{"compound": "Al1 In1 Mg1 O4", "space_group": "P2/m, no. 10", "method": "r2SCAN meta-GGA", "cell volume per atom [Å³ per atom]": 11}
{"compound": "Ga1 Ti2", "space_group": "P63/mmc, no. 194", "system": "-4.5% biaxial strain in the (0001) plane", "method": "vdW-DF-C09", "cell volume per atom [Å³ per atom]": 15, "experiment": "unstrained Ga1 Ti2 (P63/mmc): volume = 16.15 Å³/atom (diffraction)"}
{"compound": "Ge3 Sr1", "space_group": "I4/mmm, no. 139", "method": "r2SCAN meta-GGA", "cell volume per atom [Å³ per atom]": 23}
{"compound": "Ge5 Sn1", "space_group": "C2/m, no. 12", "method": "SevenNet-0 (machine-learned potential)", "cell volume per atom [Å³ per atom]": 26}
{"compound": "L12 LuAl3", "space_group": "Pm-3m", "method": "SevenNet-0 (machine-learned potential)", "cell volume per atom [Å³ per atom]": 19}
{"compound": "Cs1 Hg1 Pb1", "space_group": "I-4, no. 82", "method": "r2SCAN meta-GGA", "cell volume per atom [Å³ per atom]": 46}
{"compound": "Al1 Be1", "space_group": "P-6m2, no. 187", "system": "at 12 GPa", "method": "LAK", "cell volume per atom [Å³ per atom]": 11}
{"compound": "B2 Ba1 Pt2", "space_group": "Cmcm, no. 63", "method": "r2SCAN meta-GGA", "cell volume per atom [Å³ per atom]": 20}
{"compound": "rock-salt hafnium monocarbide", "space_group": "Fm-3m, no. 225", "method": "r2SCAN meta-GGA", "cell volume per atom [Å³ per atom]": 12}
{"compound": "hafnium zirconate", "space_group": "Cmmm, no. 65", "method": "r2SCAN meta-GGA", "cell volume per atom [Å³ per atom]": 13}
{"compound": "Bi1 O4 Y1", "space_group": "Fddd, no. 70", "system": "no spin", "method": "r2SCAN+rVV10", "cell volume per atom [Å³ per atom]": 13}
{"compound": "GaBP2", "space_group": "P3m1", "method": "DFT-LDA", "cell volume per atom [Å³ per atom]": 15}